DFT results

strontium zirconate (C2/c, No. 15), (001) slab, film thickness 11.1 Å by HSE06 -> specific surface energy 0.98 J m⁻²
6H-strontium manganite by r2SCAN -> paramagnetic Curie temperature θp -403 K
Cu2HgTiSeTe3 (Cm) by rev-vdW-DF2 -> density of electronic states g(E) within roughly 0.2 eV on either side of the Fermi level 0.120 states/eV per atom
NaTl2Al3F12 (R-3m, No. 166) by r2SCAN -> energy above the hull (EAH) 0.0 meV per atom, cohesion energy 4.86 eV/atom, calculated density 4.96 g/cc, formation energy per atom including spin-orbit coupling -3.365 eV/atom
MnGa2Cl8 (Pc) by r2SCAN+U+rVV10 -> V/N 25.5 A^3/atom
ferric arsenate (P-1, No. 2) by r2SCAN+U -> maximum sphere-projected spin moment 3.89 μB [measured: FeAsO4 (P21/c): ordered moment = 4.01 μB (for Fe, 4.2 K, time-of-flight neutron powder diffraction)]
TaRu3 (I4/mmm, No. 139) by PBEsol + SOC -> temperature coefficient of resistance (TCR) at 300 K 0.36 % per K, resistivity ρ at T = 77 K 3.2 μΩ-cm, ρ_wire (8 nm, 300 K, best of three axes) 26 μΩ-cm, current-weighted average electron MFP ⟨ℓ⟩ at 300 K 3.9 nm, Drude lifetime τD at T = 300 K 6.6 fs, electronic heat conductivity λe at 300 K by the Wiedemann–Franz–Lorenz law 35 W/(m·K)
Y6ZnSe5 (C2/m, No. 12) by LDA -> density of electronic states g(E) within roughly 0.4 eV on either side of the Fermi level 0.403 states/eV per atom